Computed values

Crystal  Symmetry  Case  Method  Remark  Result  experimental value
Fe3N  P-6m2  -  PBEsol+SOC  -  N(E) within ~0.2 eV of EF 1.218 states/eV per atom; highest spin moment of any atom 2.079 Bohr magnetons; max. abs. orbital moment on a single atom 0.062 Bohr magnetons  Fe3N (P6322): ordered moment 2.2 μB (powder, for Fe, 4.2 K, time-of-flight neutron diffraction)
Ti3S2Te4  P3m1  at p = 2 GPa  r2SCAN+rVV10  doubtful: the average over energy may be far from the value at the Fermi level itself, and can even change the other way  N(E) within ~0.2 eV of EF 0.397 states/eV per atom  -
half-Heusler MgAuSn  -  -  DFT (PBEsol)  -  N(E) within ~0.2 eV of EF 0.342 states/eV per atom; mean magnitude of the group velocity on the Fermi surface 10.06 10⁵ m/s  -
Sr2Cu6As5(101)  I4/mmm  8.2 Å thick  r2SCAN+rVV10+SOC  doubtful: the cells may differ in a second way, such as a distortion that only some of them made, so their differences needn't come from the stated change  N(E) within ~0.2 eV of EF 0.387 states/eV per atom  -
Ag2NiSn  P4/nmm  -  HSE12  doubtful: it relaxed to a cell whose proportions differ from the given one's by over 8%  N(E) within ~0.2 eV of EF 0.245 states/eV per atom  -
Ba3Au4In2  C2/m  -2.4% [010] uniaxial strain, lateral dimensions fixed  OFR2  -  N(E) within ~0.2 eV of EF 0.636 states/eV per atom  -
Zr4ZnC2Sb  P-6m2  fixed Zr4SnC2Sb cell  DFT-LDA  -  N(E) within ~0.2 eV of EF 0.591 states/eV per atom  -
FeCo2NiN  P4/mmm  -  rVV10  -  N(E) within ~0.2 eV of EF 0.991 states/eV per atom; spin polarization P close to the Fermi level -60.00 %; highest spin moment of any atom 2.516 Bohr magnetons  -
BaAlBr6  Fm-3m  at 3 GPa  DFT (PBEsol)  -  N(E) within ~0.2 eV of EF 1.071 states/eV per atom  -
Fe5Tl  P4/mmm  -  DFT (r2SCAN)  -  N(E) within ~0.2 eV of EF 0.604 states/eV per atom; spin polarization P close to the Fermi level -49.69 %; highest spin moment of any atom 2.837 Bohr magnetons  -
CoPtAs  F-43m  -  rSCAN  -  N(E) within ~0.2 eV of EF 0.566 states/eV per atom; mean magnitude of the group velocity on the Fermi surface 5.817 10⁵ m/s; spin polarization P close to the Fermi level 8.33 %; highest spin moment of any atom 1.142 Bohr magnetons  -
Zr5AgIn4(110)  P4/mmm  8.8 Å thick  optB88-vdW  -  N(E) within ~0.2 eV of EF 1.103 states/eV per atom  -
Ni3Ag3O4  R-3m  -  DFT-LDA  -  N(E) within ~0.2 eV of EF 0.757 states/eV per atom; spin polarization P close to the Fermi level 13.01 %; highest spin moment of any atom 0.276 Bohr magnetons  -
Y2Pt3RhAl2  P3m1  -  hybrid DFT (HSE06)  -  N(E) within ~0.2 eV of EF 0.457 states/eV per atom  -
B2 MnPd  Pm-3m  (001) in-plane biaxial strain of +2.4%, no out-of-plane cell relaxation  TM  not the ground state  N(E) within ~0.2 eV of EF 0.522 states/eV per atom; spin polarization P close to the Fermi level -46.05 %; highest spin moment of any atom 4.001 Bohr magnetons; mean in-plane normal stress in the tension-positive convention 6.802 GPa  unstrained MnPd (CuAuI type, P4/mmm): ordered moment 4.4 μB (for Mn, 298 K, neutron diffraction)
Pt6Ge2Si  P-62m  -  optPBE-vdW  -  N(E) within ~0.2 eV of EF 0.233 states/eV per atom  -
TiNbAu  P4/nmm  -  PBEsol+SOC  -  N(E) within ~0.2 eV of EF 0.934 states/eV per atom  -
Ba2Au3Ga  Pmm2  -  DFT (PBEsol)  -  N(E) within ~0.2 eV of EF 0.546 states/eV per atom  -
Ag2CdPbS2Se2  Fmm2  strained +3.6% in shear between [100] and [010]  DFT (r2SCAN)  -  N(E) within ~0.2 eV of EF 0.090 states/eV per atom; strain-induced change in total energy 0.670 meV/atom; shear component of the stress tensor 0.220 GPa  -
La2NiO4  I4/mmm  +4.5% uniaxial strain along [001]  rMS-RPBEl  not the ground state  N(E) within ~0.2 eV of EF 0.260 states/eV per atom; spin polarization P close to the Fermi level -71.06 %; highest spin moment of any atom 1.529 Bohr magnetons  unstrained La2NiO4 (phase not stated): ordered moment 1.68 μB (for Ni, neutron diffraction)
Zr4BN3  Pm-3m  -  DFT-LDA  -  N(E) within ~0.2 eV of EF 0.309 states/eV per atom  -
TiMo2  P4/nmm  -  DFT (PBEsol)  -  N(E) within ~0.2 eV of EF 1.030 states/eV per atom; GH 87.82 GPa; Young's modulus E in the Hill approximation 230.2 GPa; elastic constant C11 385.5 GPa; elastic constant C12 122.2 GPa; elastic constant C13 126.8 GPa  -
Ti2SnS4Te2  Cm  -  DFT-LDA  -  N(E) within ~0.2 eV of EF 0.294 states/eV per atom  -
Ta5WCr4  P4/mmm  -  HISS  -  N(E) within ~0.2 eV of EF 0.676 states/eV per atom  -
ZrTiZnGa  I-4m2  under biaxial strain of -2.4% in the (001) plane  DFT-LDA  -  N(E) within ~0.2 eV of EF 0.726 states/eV per atom; mean magnitude of the group velocity on the Fermi surface 3.881 10⁵ m/s; strain-induced change in total energy 8.443 meV/atom; mean in-plane normal stress in the tension-positive convention -3.835 GPa  -
Ag3BiO6  Cmmm  -  DFT (PBEsol)  -  N(E) within ~0.2 eV of EF 0.865 states/eV per atom  -
Ca2Sn2AsP(110)  P4mm  8.9 Å thick  WC  -  N(E) within ~0.2 eV of EF 0.194 states/eV per atom  -
Ti2HfSb  P4/mmm  -  DFT-LDA  -  N(E) within ~0.2 eV of EF 1.118 states/eV per atom; mean magnitude of the group velocity on the Fermi surface 2.388 10⁵ m/s  -
PtAl3  P63/mmc  -  SCAN  doubtful  N(E) within ~0.2 eV of EF 0.390 states/eV per atom  -
La2SnSe5  -  (100) surface slab, around 12 Å in thickness, indices relative to the ordered structure's axes  DFT (PBEsol)  -  N(E) within ~0.2 eV of EF 0.133 states/eV per atom  -
Zr3ScAg4  I4mm  -  HISS+SOC  -  N(E) within ~0.2 eV of EF 0.501 states/eV per atom  -
Nb6Cr  C2/m  -  DFT (r2SCAN)  -  N(E) within ~0.2 eV of EF 1.211 states/eV per atom  -